crystal, symmetry, case, theory, remark, result, experiment
Sr3MgPtO6, R-3c, Li on Sr's site, r2SCAN with HSE06 band edges, further charges may be stable, unpaired electrons (charge 0) 1; unpaired electrons (charge -1) 0.00, -
ZrIrPtNi, Pmmm, -, rMS-RPBEl, -, volume 14.9 Å³/atom, -
C4H2Cl2N4O2, C2/c, "C monovacancy, site 8f at 0.11 0.43 0.12, in equilibrium with the phases into which the crystal would decompose", r2SCAN+rVV10 with HSE06 band edges, -, formation energy with Fermi level at valence band top (charge +1) 0.14 eV; formation energy with Fermi level at valence band top (charge 0) 0.90 eV; formation energy with Fermi level at valence band top (charge -1) 4.16 eV; formation energy with Fermi level at valence band top (charge -2) 7.54 eV, -
AgPS3, C2/m, -, r2SCAN + spin-orbit coupling, -, "undoped Seebeck coefficient (best conducting, 900 K) -82 μV/K; undoped Seebeck coefficient (second, 900 K) -391 μV/K; undoped Seebeck coefficient (third, 900 K) -35 μV/K", -
perovskite SrHfS3, Pnma, -, DFT-r2SCAN, -, bulk modulus 79 GPa, -
hexagonal Li2O2, P6_3/mmc, -, DFT-HSE06, -, volume 8.0 Å³/atom, volume 8.37 Å³/atom (diffraction)
Sc4NbV3Si4, I-42m, -, DFT-PBEsol, -, density of states within about 0.4 eV of the Fermi level 0.828 states/eV per atom; spin polarisation near the Fermi level 0.16 %; highest zone-centre vibration of the computed cell 372.6 cm⁻¹; largest spin moment on one atom 0.134 μB, -
Ag2InGa2, C2/m, -, DFT-r2SCAN, -, field gradient Vzz (Ag) 5.93 ×10²¹ V/m²; field gradient's asymmetry (Ag) 0.41; field gradient Vzz (In) -16.8 ×10²¹ V/m²; field gradient's asymmetry (In) 0.25; quadrupole coupling size (In) 314 MHz; highest NQR line (In) 52.0 MHz, -
Gd2HgO4, P-3m1, -, DFT-HSE06, -, calculated least direct gap 3.84 eV; calculated band gap with spin-orbit coupling 3.62 eV, -
SrNp(PO4)2, Cmce, -, r2SCAN+U, -, formation energy -3.13 eV/atom, -
Ba3Hf2O7, I4/mmm, "K atom occupying a Ba lattice site, site 4e at 0 0 0.19", r2SCAN with HSE06 band edges, -, zero phonon line (electron capture at charge 0) 4.40 eV; relaxation energy (electron capture at charge 0) 1.05 eV; mean phonon energy (electron capture at charge 0) 45 meV; lower bound on the Huang Rhys factor (electron capture at charge 0) 23.3; classical barrier to nonradiative capture (electron capture at charge 0) 2.65 eV; emission peak if radiative (electron capture at charge 0) 3.34 eV, -
ScIn(PO4)2, I-4m2, -, DFT-r2SCAN, -, electron Frohlich coupling 2.05; electron polaron binding 155 meV; electron polaron mass 0.82 m_e; hole Frohlich coupling 4.83; hole polaron binding 387 meV; mean longitudinal polar phonon 73 meV, -
TlPr(SO4)2, R-3, -, DFT-r2SCAN, 4f levels left out, energy above hull 22 meV/atom; density 4.71 g/cm³; formation energy with spin-orbit coupling -1.994 eV/atom, -
2H-NbS2, P63/mmc, -, HSE06+D3(BJ), -, density of states within about 0.4 eV of the Fermi level 0.593 states/eV per atom, -
Li6BiSb, R-3m, -, r2SCAN shifted to the HSE06 gap, -, calculated onset above band gap 1.26 eV; onset of direct absorption at 10 per μm 2.78 eV; direct absorption at 589 nm 0.40 per μm; efficiency of an ideal solar cell 0.5 μm thick by direct absorption 7.5 %, -
BaSr2IrO5, Immm, -, DFT-r2SCAN, -, mean Bader charge (Ba) 1.56 e; mean Bader charge (Sr) 1.55 e; mean Bader charge (Ir) 1.69 e; mean Bader charge (O) -1.27 e, -
KSe, P6_3/mmc, -, PET-OMat-S (machine-learned potential), -, volume 35.3 Å³/atom, -
KNa4F5, R-3m, -, DFT-HSE06, -, volume 13.7 Å³/atom, -
WMoTe2Se2, P-6m2, -, r2SCAN+rVV10, -, mean on site force constant (W) 326 N/m; mean on site force constant (Mo) 293 N/m; mean on site force constant (Te) 176 N/m; mean on site force constant (Se) 187 N/m, -
KMnAs, P4/nmm, -, DFT-r2SCAN, -, mean spins with what they induce (Mn) 4.63 μB, -
MnCoNiSb, F-43m, -, DFT-r2SCAN, -, nearest neighbours (Co–Sb) 2.62 Å; nearest neighbours (Mn–Co) 2.62 Å; nearest neighbours (Mn–Ni) 2.62 Å, -
Tl2CeNpO6, Fm-3m, -, DFT-r2SCAN, -, calculated least direct gap 1.49 eV; calculated band gap with spin-orbit coupling 1.29 eV, -
CrPSe2S2, C2/m, -, r2SCAN+rVV10, -, Neel temperature 36 K; mean field temperature 118 K; Curie Weiss temperature 118 K; magnon bandwidth 41 meV, -
Bi6IO12, R-3, -, DFT-r2SCAN, -, volume 15.9 Å³/atom, -
Na2CdTiO4, I-4, "(100) surface, 12.7 Å film", N12-SX, -, surface ionization energy 6.82 eV, -
Mg3Ni5O8, R-3m, -, r2SCAN+U, -, percent change of axes for 1 percent of volume (a) 0.33; percent change of axes for 1 percent of volume (c) 0.34, -
MgHfO3, R-3, -, "a hybrid's calculation of manganese's light (HSE06 ΔSCF on r2SCAN+U's structure, scaled to measurement)", -, energy of Mn²⁺'s emission 1.95 eV, -
TiWAl, Fmm2, -, MACE-MPA-0 (machine-learned potential), -, lowest optical phonon at the zone centre (negative if imaginary) 46.07 cm⁻¹, -
Cs2AgVCl6, C2/m, -, r2SCAN+U+rVV10, -, distance to the next valence band of its spin 0.00 eV, -
Hg3CdSe4, I-42m, -, r2SCAN+rVV10, -, magnetic moment 0.00 μB/atom, -
ZnBeS2, I-42d, -, DFT-r2SCAN, -, hole mass (in the ab plane) 0.79 m_e; hole mass (along c) 0.79 m_e, -
CdHg3Zn4Se8, P3m1, +1.6% biaxial strain in the (10-10) plane, Stillinger-Weber (force field), -, "energy relative to the unstrained cell 3.935 meV/atom; mean in-plane stress, positive in tension 1.551 GPa", -